Within MS-B86bl, BeO [F-43m] is found to have an average volume per atom of 7.0 Å^3/atom. Experiment gives BeO (P63mc) a volume of 6.90 Å³/atom (diffraction). Sc2GeTe [R-3m] was studied in r2SCAN meta-GGA (remark: metallic, and in good metals electrons carry most of the heat), where its carrier thermal conductivity LσT at 300 K calculated with PBEsol equals 37 W/mK, its ratio of bulk to shear moduli (K/G) equals 1.58, its longitudinal wave speed cL equals 5.07 km/s, its vt equals 2.97 km/s, its average elastic wave velocity vm equals 3.29 km/s, its T_Debye equals 343 K and its minimum lattice thermal conductivity equals 0.75 W/mK. KRhSe2 [R-3m] was studied in r2SCAN meta-GGA, where its calculated band gap equals 1.04 eV. Co4AgRuAl4 [P2/m] was studied in r2SCAN meta-GGA (remark: doubtful), where its ω_max(Γ) of the simulation cell equals 394.7 cm⁻¹. Sc2MgTiB4N2 [R-3m] was studied in a learned potential, harmonic, on a structure that the potential relaxed and DFT didn't, where its minimum optical mode frequency at Γ from a machine-learning force field (MLFF, imaginary modes negative) equals 147 cm⁻¹, its MLIP highest zone-center phonon frequency without the non-analytical correction equals 821 cm⁻¹, its MLIP-predicted frequency of the softest cell-doubling mode (negative for an unstable mode) equals 75 cm⁻¹, its imaginary soft-mode frequency from an ML potential (most negative value, 0 if none) equals 0 cm⁻¹, its highest phonon frequency from a machine-learned interatomic potential equals 832 cm⁻¹ and its average phonon frequency from a machine-learning interatomic potential equals 471 cm⁻¹. Within r2SCAN+SOC, Ca2ScMn6Si6 [I4/mmm] is found to have a magnetocrystalline anisotropy constant of 0.40 MJ/m³ and a magnetocrystalline anisotropy (MCA) of 0.10 meV per magnetic atom. RbSrBO3 [P6_3/mmc] was studied in r2SCAN meta-GGA, where its calculated band gap equals 3.76 eV. A tin-on-magnesium antisite defect (SnMg) in LiNbO3-type MgSnO3 was studied in r2SCAN with HSE06 band edges (remark: further charges may be stable), where its no. of unpaired electrons for defect charge +2 equals 0.00 and its no. of unpaired electrons for defect charge +1 equals 1. A substitutional cadmium impurity at the nickel site (CdNi) in InNiO3 [R3c] (1 in 8) was studied in vdW-DF2, where its maximum spin magnetic moment on a single atom equals 1.244 Bohr magnetons. A substitutional carbon impurity at the nitrogen site (CN) in BeGeN2 [I-42d] was studied in HSE06 hybrid DFT, where its (+/0) CTL above the VBM equals 0.34 eV, its (+/0) CTL below the CBM equals 4.12 eV, its (0/-) CTL above the VBM equals 1.48 eV and its (0/-) CTL below the CBM equals 2.98 eV. Cs2KBi2Cl9 [P321] was studied in r2SCAN+rVV10, where its Cs 5p electron count per atom (filled states) equals 6.0, its barycentre of the filled part of the Cs 5p band referenced to the valence band edge Ev equals -6.70 eV, its K 3p electron count per atom (filled states) equals 6.0, its barycentre of the filled part of the K 3p band referenced to the valence band edge Ev equals -12.49 eV, its Bi 6s electron count per atom (filled states) equals 2.0 and its barycentre of the filled part of the Bi 6s band referenced to the valence band edge Ev equals -9.01 eV. Within r2SCAN+rVV10, a neutral Zn vacancy in Ba2ZnAs2 [Ibam] (Zn-rich) is found to have a formation enthalpy of 1.56 eV. A neutral missing yttrium atom (VY) (14-fold site) in Y4Ag2InGa [R-3m] (32-atom cell) was studied in HSE12s, where its N(E) within ~0.4 eV of EF equals 0.471 states/eV per atom. MgZr6Zn2 [C2/m] was studied in r2SCAN meta-GGA, where its EFG Vzz (Mg) equals -0.83 ×10²¹ V/m², its (Vxx − Vyy)/Vzz at the Mg site equals 0.21, its magnitude of the Mg quadrupole coupling constant equals 4.01 MHz, its highest pure quadrupole resonance frequency of magnesium equals 1.19 MHz, its EFG Vzz (Zn) equals 3.06 ×10²¹ V/m² and its (Vxx − Vyy)/Vzz at the Zn site equals 0.99. Within r2SCAN+SOC, RuCu3 [P-6m2] is found to have a formation enthalpy of 0.18 eV per atom. Rb4K2Fe2O5 [C2/m] was studied in r2SCAN+U, where its formation enthalpy equals -1.47 eV per atom.